Simulation summary

crystal & symmetry & system & functional & remark & result & measured \\
\hline
orthorhombic neodymium gallate & Pnma & - & r2SCAN meta-GGA & - & transverse sound velocity 3.45 km s⁻¹; Debye temperature (ΘD) 504 K & Debye temperature 514.2 K (77 K, from elastic constants, ultrasonic elastic constants) \\
tetragonal CaAg2F8 & I422 & electrons in the conduction band & r²SCAN + spin-orbit coupling & - & S at carrier concentration 1e+18 cm⁻³ and T = 300 K -715 μV/K; S at carrier concentration 1e+19 cm⁻³ and T = 300 K -517 μV/K; S at carrier concentration 1e+20 cm⁻³ and T = 300 K -321 μV/K; S at carrier concentration 1e+21 cm⁻³ and T = 300 K -143 μV/K & - \\
orthorhombic LiTbO2 & Pnma & calculated at 300 K & r2SCAN meta-GGA & - & median mean free path of heat carriers 44 nm; median heat-carrier speed 2.9 km s⁻¹; median relaxation time τ of the heat carriers 14 ps & - \\
rhombohedral La3Ni7Cu2 & R-3m & - & r2SCAN meta-GGA & - & bare conduction-electron plasma energy Ep 2.90 eV; lowest bare plasma energy over all polarisations 2.50 eV; lowest plasmon frequency 10.05 eV; localised surface plasmon Q factor (−ε1/ε2) for 633 nm light 0.11; percentage of solar radiation absorbed by an opaque slab 40 %; luminous transmittance of a 10 nm thick film 21 % & - \\
monoclinic AgGeTaO5 & C2/c & - & r2SCAN meta-GGA & - & zz component of the Ta electric-field-gradient tensor in its principal axis system -19.8 ×10²¹ V/m²; EFG asymmetry (Ta) 0.81; size of the Ta NMR quadrupolar coupling CQ 1514 MHz; highest ν_NQR(Ta) 301 MHz & - \\
Sc4NiRu3 & P4/mmm & - & r2SCAN meta-GGA & - & shear modulus G 63.9 GPa; elastic modulus 167 GPa; Poisson coefficient 0.30; crystal density 6.98 g/cm^3; bulk modulus B 142 GPa; A^U 0.27 & - \\
orthorhombic K2PtS2 & Immm & - & r²SCAN shifted to the HSE06 gap & - & refractive index in the long-wavelength limit 2.25; electronic part of the relative permittivity (εel) 5.05; real part of the complex refractive index at 589 nm 2.38; zero-frequency electronic birefringence Δn(0) 0.588; optical anisotropy Δn (589 nm) 0.730; lowest photon energy with direct absorption coefficient α_dir ≥ 1 μm⁻¹ 3.26 eV & - \\
gallium nitride & - & substitutional sulfur impurity at the nitrogen site next to a native nitrogen interstitial & HSE06 hybrid DFT & the host may rearrange around S_N–N_i(+2) & binding energy (energy cost of separating the pair) for (S_N–N_i)[2+] formed from S_N[+] + N_i[+] -2.17 eV & - \\
monoclinic K3Sc2PaTe6 & C2/m & - & r²SCAN+rVV10 & - & Sc magnetic moment 0.18 Bohr magnetons; Pa magnetic moment 1.30 Bohr magnetons & - \\
monoclinic Y6AsS5 & C2/m & - & r2SCAN meta-GGA & - & N(EF) 0.42 per eV per atom & - \\
Sc2Ga3Al3 & Pmmm & - & r2SCAN meta-GGA & - & stiffness coefficient c11 192 GPa; stiffness coefficient c12 46.2 GPa; stiffness coefficient c13 42.9 GPa; stiffness coefficient c22 184 GPa; stiffness coefficient c23 39.0 GPa; stiffness coefficient c33 175 GPa & - \\
Gd3Na2InS6 & C2/m & - & DFT (PBEsol) & doubtful & effective mass of electrons 8.25 m₀ & - \\
rhombohedral Ag6Sn & R-3m & - & r2SCAN meta-GGA & - & volume 18.2 Å3/atom & - \\
monoclinic TaP4 & C2/c & - & r2SCAN meta-GGA & - & zz component of the Ta electric-field-gradient tensor in its principal axis system 11.5 ×10²¹ V/m²; EFG asymmetry (Ta) 0.03; size of the Ta NMR quadrupolar coupling CQ 879 MHz; highest ν_NQR(Ta) 188 MHz & - \\
cubic Cu3Hf2Ta2O12 & Pn-3 & - & r²SCAN+U & - & crystal density 8.30 g/cm^3; decomposition energy ΔEd (compound minus competing phases) 12 meV per atom & - \\
Zn2In2Bi & P4/mbm & - & r2SCAN meta-GGA & - & width of the hyperbolic region 0.00 eV; interband ε2 averaged over 800–2500 nm 92 & - \\